Task: estimate the SevenNet-l3i5 (machine-learned potential) result for SnGa2Pd3Sr3 [Cm, no. 8].
Answer: volume per atom 24 A^3/atom

Q: What does rVV10 give for carbon dioxide [P42/mnm, no. 136] (P42/mnm before relaxation) (remark: doubtful: two programs disagree under rVV10)?
A: The volume per atom is 14 A^3/atom.
As measured, CO2 (Pa-3) has a volume of 14.82 Å³/atom (150 K, diffraction).

Task: estimate the WC result for CuCoY4S2 [Amm2, no. 38] ((001) in-plane biaxial strain of -1.5%).
Answer: volume per atom 20 A^3/atom

Task: estimate the DFT (r2SCAN) result for SnTl2Te3 [Pnma, no. 62].
Answer: volume per atom 35 A^3/atom

Task: estimate the DFT (r2SCAN) result for Os2Bi5O12 [C2/m, no. 12].
Answer: volume per atom 15 A^3/atom

Q: What does PET-MAD-S 1.6 (machine-learned potential) give for B4N3As [P3m1, no. 156] ((0001) in-plane biaxial strain of +1.2%)?
A: The volume per atom is 8 A^3/atom.

Q: What does DFT (PBEsol) give for CuLaPd [P-62m]?
A: The volume per atom is 20 A^3/atom.

Q: What does rev-vdW-DF2 give for Bi3AsTe6 [R3m, no. 160]?
A: The volume per atom is 33 A^3/atom.

Q: What does r²SCAN+rVV10 give for Mg(ClO4)2·4H2O [C2/m, no. 12]?
A: The volume per atom is 10 A^3/atom.
Measurements on it find a volume of 10.97 Å³/atom (348 K, diffraction).

Q: What does PBEsol+U give for PdYAsP [P4/nmm, no. 129]?
A: The volume per atom is 18 A^3/atom.

Q: What does DFT (r2SCAN) give for Ag5KF6 [C2/m, no. 12]?
A: The volume per atom is 15 A^3/atom.

Task: estimate the r²SCAN-L result for TiHf2C2 [R-3m, no. 166].
Answer: volume per atom 14 A^3/atom